Within HSE06+D3(BJ), Zr3SeTe5 (P3m1) is found to have a lowest optical phonon at the zone centre (negative if imaginary) of 28.78 cm⁻¹.

Within r2SCAN, tetragonal Pd4RhZn5 (P4/mmm, #123) is found to have a density of states within about 0.2 eV of the Fermi level of 0.259 states/eV per atom.

trigonal Al2Ge2Y (P-3m1, #164) was studied in PBEsol, where its volume equals 20.3 Å³ per atom. Measurements on it find a volume of 20.52 Å³/atom (diffraction).

tetragonal As2Bi2Pd7Sn (I4/mmm, #139) was studied in r2SCAN, where its states at the Fermi level equals 0.29 per eV per atom.

Within LAK, orthorhombic Na2P3Rb3Si (Pnma, #62) is found to have a density of 2.63 g/cm³.

Within r2SCAN, orthorhombic K2NbO4Tl (Fmm2, #42) is found to have a mean electron effective mass of 2.30 electron masses.

orthorhombic CdCuO4V (Cmcm, #63) was studied in r2SCAN, where its field gradient Vzz (Cu) equals -6.13 ×10²¹ V/m², its field gradient's asymmetry (Cu) equals 0.70, its quadrupole coupling size (Cu) equals 32.6 MHz, its highest NQR line (Cu) equals 17.6 MHz, its field gradient Vzz (Cd) equals 3.39 ×10²¹ V/m² and its field gradient's asymmetry (Cd) equals 0.39.

Within HSE12s+SOC, the (010) facet of orthorhombic C3Nb2Zr (Immm, #71) (film 6.8 angstroms in thickness) is found to have a density of states within about 0.2 eV of the Fermi level of 0.203 states/eV per atom.

Within r2SCAN+rVV10 with HSE06 band edges, the tetragonal Y2BiO2(101)/cubic Dy2O3(110) interface (remark: this method failed a lab check: a barrier's change between two metals on one substrate; 4f levels left out) is found to have an electron barrier of 1.87 eV and a hole barrier of 3.63 eV.

orthorhombic Bi4CaTi3 (Fmmm, #69) was studied in r2SCAN, where its mean interband ε2 from 800 to 2500 nm equals 27.

monoclinic Ba2OP2Zn2 (C2/m, #12) was studied in HSE06, where its theoretical band gap equals 1.62 eV.

Within MACE-MPA-0 (machine-learned potential), trigonal CrH6K2Li (P-3m1, #164) is found to have a formation energy of -0.26 eV per atom.

orthorhombic Ba3Rh2Sn2 (Pbcm, #57) was studied in r2SCAN, where its electrons per atom (filled shells, Ba 5p) equals 6.0, its band centre from the Fermi level (filled shells, Ba 5p) equals -13.68 eV, its electrons per atom (filled shells, Rh 4d) equals 8.7, its band centre from the Fermi level (filled shells, Rh 4d) equals -1.70 eV, its electrons per atom (filled shells, Sn 5s) equals 1.6 and its band centre from the Fermi level (filled shells, Sn 5s) equals -7.09 eV.

Within r2SCAN+rVV10 with HSE06 band edges, Cl incorporated on the Se sublattice in hexagonal SeTe2 (P6_3mc, #186) (at the chemical potential limit most favorable to the defect) is found to have a formation energy with Fermi level in mid gap of 0.12 eV.

tetragonal In2O5SeSr3 (P4/mmm, #123) (using the Ba3In2O5Se cell parameters) was studied in PBEsol (remark: without LO-TO splitting), where its highest zone-center phonon frequency equals 637 cm⁻¹.

The (10-11) facet of rhombohedral Cu2Zn15Zr2 (R-3m, #166) was studied in r2SCAN, where its work function equals 4.40 eV.